1. Cs4(N3)3Br (space group P4/mbm): r²SCAN formation energy -0.46 eV per atom
2. Ga2AlP3 (space group I-4m2): PBEsol lowest optical phonon at the zone centre (negative if imaginary) 95.58 cm⁻¹, mean lattice thermal conductivity at 300 K 44.88 W/(m K), lattice thermal conductivity across the c axis at 300 K 48.16 W/(m K), mean lattice thermal conductivity at 300 K with a single isotope of each element 46.08 W/(m K)
3. RhAgCu₂ (space group P4/mmm, No. 123): PBEsol (remark: doubtful: the k-mesh, or the interpolation on it, may be too coarse) resistivity at 300 K 9.3 μΩ cm
4. Cu₂ZrF₁₀ (space group P-6m2, No. 187): r²SCAN calculated least direct gap 1.07 eV
5. KLi(N3)2 (space group C2/m): r²SCAN density 1.84 g/cm³, energy above competing phases 72 meV/atom, cohesive energy 4.03 eV/atom
6. CsKAuSn (space group I-42m, No. 121): r²SCAN density 4.19 g/cm³, energy above competing phases 89 meV/atom, cohesive energy 2.36 eV/atom
7. LiMgNiF₆ (space group Cmm2, No. 35): r²SCAN+U volume 10.6 Å³ per atom
8. InGaN₂ (space group P-4m2, No. 115): PBEsol shear modulus (Hill average) 73.31 GPa, Young's modulus (Hill average) 190.7 GPa, elastic constant C11 282.0 GPa, elastic constant C12 61.91 GPa, elastic constant C13 131.6 GPa
9. wurtzite ZnO (space group P63mc), at 8 GPa: PBEsol lowest optical phonon at the zone centre (negative if imaginary) 80.78 cm⁻¹, mean lattice thermal conductivity at 300 K 40.89 W/(m K), lattice thermal conductivity across the c axis at 300 K 37.35 W/(m K) [lab value: ZnO (P63mc) at ambient pressure: thermal conductivity = 42 W/(m K) (in the basal plane, 295 K, time-domain thermoreflectance); ZnO (hexagonal, P63mc) at ambient pressure: thermal conductivity = 54 W/(m K) (300 K, mean over crystal axes)]
10. quadruple perovskite LaMn₃Cr₄O₁₂: HSE06 net magnetic moment 0.00 μB per atom
11. CaTaN₂ (space group P6₃/mmc, No. 194): r²SCAN (remark: the magnetic order is undecided) net magnetic moment 0.15 μB per atom
12. Al₂AsP (space group R-3m, No. 166): PBE elastic Debye temperature 466.1 K